crystal  space group  case  method  remark  result  lab value
anatase O2Ti  -  conduction electrons  PBEsol on HSE06 bands  The power factor isn't converged with the carriers' mesh of wavevectors  drift mobility at room temperature 190 cm2/V·s; weighted carrier mobility at room temperature 150 cm2/V·s; D(300 K) 4.9 cm²/s; momentum relaxation time at room temperature 67 fs; acoustic phonon contribution to resistivity (to the nearest 5%) 0.00; conductivity mass (300 K) 0.63 m_e  -
InLiO8W2  C2/c, no. 15  -  r2SCAN  -  V/N 11.5 Å3/atom  volume 11.47 Å³/atom (293 K, diffraction)